Simulation summary

formula	symmetry	system	measured	method	remark	result
tetragonal aluminium sulphide	-	F on the S site (F_{S}), site 16h at 0 0.01 0.08	-	r2SCAN with HSE06 band edges	-	transition level above valence band (+1/0) 2.54 eV; transition level below conduction band (+1/0) 0.05 eV
triclinic Ca₄TiN₄	P1̄, no. 2	-	volume = 15.77 Å³/atom (diffraction)	HSE06+D3	-	volume 15.0 Å³/atom
rhombohedral GdSbTe₃	R3m, no. 160	-	-	Boltzmann equation in the hybrid HSE06+D3	without scattering by spins	ratio of the best direction's lattice thermal conductivity to the worst's at 300 K by the Boltzmann equation in HSE06 1.60; lattice thermal conductivity in its worst direction at 300 K by the Boltzmann equation in HSE06 2.11 W/(m K); mean lattice thermal conductivity in HSE06 at 300 K 2.96 W/(m K)
orthorhombic Sc₂Se₂S	Immm, no. 71	-	-	r2SCAN	-	mean on site force constant (Sc) 118 N/m; mean on site force constant (Se) 112 N/m; mean on site force constant (S) 98 N/m
tetragonal AgGa₅	P4/mmm, no. 123	-	-	r2SCAN	-	volume 17.5 Å³/atom
tetragonal Y₂NbPt₉	P4/mmm, no. 123	-	-	r2SCAN	-	colour CIELAB (L*) 82; colour CIELAB (a*) 0.00; colour CIELAB (b*) 0.00; colour CIELAB (C*) 1
rhombohedral MgHgZn₂S₄	R3m, no. 160	+2.4% biaxial strain in the (0001) plane	-	LDA+U	-	volume 21.2 Å³/atom
AuGeF6	P-1	-	-	r2SCAN+rVV10	-	elastic constant (C24) 6.6 GPa; elastic constant (C25) -11.4 GPa; elastic constant (C26) -1.8 GPa; elastic constant (C34) -10.1 GPa; elastic constant (C35) 7.3 GPa; elastic constant (C36) -3.3 GPa
trigonal HfZrSe₂Te₂	P3̄m1, no. 164	Sb on the Se site (Sb_{Se}) (next to 3 Hf), 1 in 16	-	HSE06+D3(BJ)	doubtful: it includes the strain energy of another functional's geometry	substitution energy 2.45 eV
wolframite-type manganese tungsten oxide	-	-	bulk modulus = 131 GPa (single crystal, high-pressure single-crystal diffraction of Macavei and Schulz)	optB86b-vdW	-	bulk modulus 132 GPa
Zn3InGa3	P63/mmc	-	-	r2SCAN	-	states at the Fermi level per eV per atom of its element (Zn 3d) 0.012; states at the Fermi level per eV per atom of its element (In 5s) 0.14; states at the Fermi level per eV per atom of its element (In 5p) 0.42; states at the Fermi level per eV per atom of its element (Ga 4s) 0.10; states at the Fermi level per eV per atom of its element (Ga 4p) 0.35
triclinic Cu₃ZrO₄	P1, no. 1	-	-	r2SCAN	-	density 6.21 g/cm³; energy above competing phases 64 meV/atom; cohesive energy 5.32 eV/atom; states at Fermi level 0.05 per eV per atom
Mg2GeO4	Fd-3m	Mg vacancy	-	r2SCAN with HSE06 band edges	further charges may be stable	zero phonon line (electron capture at charge -1) 2.73 eV; relaxation energy (electron capture at charge -1) 1.17 eV; mean phonon energy (electron capture at charge -1) 67 meV; lower bound on the Huang Rhys factor (electron capture at charge -1) 17.6; classical barrier to nonradiative capture (electron capture at charge -1) 0.52 eV; emission peak if radiative (electron capture at charge -1) 1.56 eV
Fe7Co	P4/mmm	(101) surface, ending in half a plane of Fe over 2 Fe and FeCo	-	r2SCAN	-	mean surface energy 2.77 J/m²; mean tensile surface stress averaged over directions 1.4 N/m
Sn5CdTe5Se	Cm	-	-	PBEsol	-	energy of mixing from Sn5CdSe6 and Sn5CdTe6 in the C2/m structure 7.914 meV/atom
orthorhombic VPdAu	Imm2, no. 44	-	-	r2SCAN	-	density 12.67 g/cm³; energy above competing phases -22 meV/atom; cohesive energy 4.33 eV/atom; states at Fermi level 0.32 per eV per atom
tetragonal barium triselenide	P4̄2₁m, no. 113	-	density = 5.52 g/cm³ (BaS3 type, X-ray powder diffraction)	r2SCAN	-	density 5.36 g/cm³; energy above competing phases -20 meV/atom; cohesive energy 3.65 eV/atom
monoclinic C₆H₃Li₂N₃O₇	P2₁, no. 4	-	-	HSE06	-	calculated least direct gap 4.43 eV; calculated band gap with spin-orbit coupling 4.27 eV
(1 1 0)-oriented trirutile iron(III) tellurate surface	-	terminated by 3 O, with Fe₄Te₂O₆ beneath, from the bulk band edges	-	r2SCAN+U	-	surface ionization energy 8.08 eV
monoclinic CaGe₃Se₄	Pm, no. 6	-	-	r2SCAN	-	shear modulus 19.8 GPa; Young's modulus 50.3 GPa; Poisson ratio 0.27; density 4.81 g/cm³; hydrostatic bulk modulus 35.2 GPa; universal anisotropy index 3.3
C18H22CoN4O16	P-1	-	-	r2SCAN+rVV10	-	volume 9.8 Å³/atom
monoclinic Tl₃CeY₂Se₆	C2/m, no. 12	-	-	r2SCAN+rVV10	-	field gradient Vzz (Y) 0.81 ×10²¹ V/m²; field gradient's asymmetry (Y) 0.29
tetragonal Hf₅Ge₃	I4/mcm, no. 140	-	-	r2SCAN	-	density 12.16 g/cm³; energy above competing phases 68 meV/atom; cohesive energy 6.11 eV/atom; states at Fermi level 0.89 per eV per atom
monoclinic C₁₈H₁₀S₂	P2₁/c, no. 14	-	-	HSE06	-	calculated band gap 2.96 eV